First-principles data

Within r²SCAN, Al<sub>2</sub>F<sub>15</sub>Lu<sub>3</sub> (space group P2/c) is found to have an energy of formation of -4.1 eV per atom.
Al<sub>3</sub>CuPtRh (space group P4mm) was studied in GGA-PBEsol, where its energy of formation equals -0.8 eV per atom.
Within r²SCAN, AlHfLu<sub>2</sub>Re<sub>5</sub> (space group P-3m1) is found to have an energy of formation of -0.4 eV per atom.
PdSc (space group Pm-3m) was studied in r²SCAN, where its energy of formation equals -0.9 eV per atom. Experimentally, it has a formation enthalpy of -179 kJ/mol.
Within AM05, C<sub>2</sub>HfMo (space group P-4m2) is found to have an energy of formation of 0.1 eV per atom.
CdMnCl4 (space group Fdd2) was studied in r2SCAN+U+rVV10, where its energy of formation equals -1.5 eV per atom.
AcAl<sub>5</sub>Ni<sub>2</sub> (space group Immm) was studied in r²SCAN, where its energy of formation equals -0.6 eV per atom.
Within GGA-PBEsol, rock-salt BaS (space group Fm-3m) is found to have an energy of formation of -2.1 eV per atom. In experiments on it, the formation enthalpy is -111.2 kcal/mol (291 K).
CoF<sub>4</sub>Mn (space group P4/mmm) was studied in r2SCAN+U, where its energy of formation equals -2.6 eV per atom.
A sheet of Hf<sub>2</sub>Se<sub>4</sub>Te<sub>2</sub>Zr (space group C2/m) (layer count 1) was studied in optB88-vdW (remark: doubtful: it includes the strain energy of another functional's geometry), where its energy of formation equals -1.2 eV per atom.
Within r2SCAN+rVV10, BiCdO2Cl (space group P21/m) is found to have an energy of formation of -1.4 eV per atom.
Within PET-OMat-S (machine-learned potential), CuGaSi (space group F-43m) is found to have an energy of formation of 0.1 eV per atom.
bismuth trichloride (space group P6<sub>3</sub>/mmc) was studied in r2SCAN+rVV10, where its energy of formation equals -1.1 eV per atom. Experiment gives BiCl3 (phase not stated) a formation enthalpy of -379.1 kJ/mol (298 K).
europium(II) metaborate (space group C2/c) was studied in r²SCAN, where its energy of formation equals -2.9 eV per atom.
Al<sub>2</sub>Sn (space group P6<sub>2</sub>22) was studied in PBE+D3(BJ) (remark: doubtful: it includes the strain energy of another functional's geometry), where its energy of formation equals 0.2 eV per atom.
Within r²SCAN, BaO<sub>8</sub>P<sub>2</sub>Sn (space group C2/m) is found to have an energy of formation of -2.6 eV per atom.
GdO<sub>4</sub>RbTi (space group P4/nmm) was studied in GGA-PBE, where its energy of formation equals -2.9 eV per atom.
Sc3Ni3BeSi2 (space group P-62m) was studied in r²SCAN, where its energy of formation equals -0.7 eV per atom.
Within r²SCAN, As<sub>2</sub>Ba<sub>2</sub>Cd (space group Ibam) is found to have an energy of formation of -1.1 eV per atom.
Within PET-OMat-S (machine-learned potential), ZrTa2C3 (space group P-3m1) is found to have an energy of formation of -0.8 eV per atom.
delta-tantala (space group P6/mmm) was studied in r²SCAN, where its energy of formation equals -2.8 eV per atom. In experiments on Ta2O5 (phase not stated), the formation enthalpy is -3.0969 eV/atom (298 K).
Within GGA-PBE, L12 MnNi<sub>3</sub> is found to have an energy of formation of -0.1 eV per atom.
K2Cd2Si2O7 (space group P-31m) was studied in r²SCAN, where its energy of formation equals -2.3 eV per atom.
SrBiO2Cl (space group P4/mmm) was studied in r2SCAN+rVV10, where its energy of formation equals -2.2 eV per atom.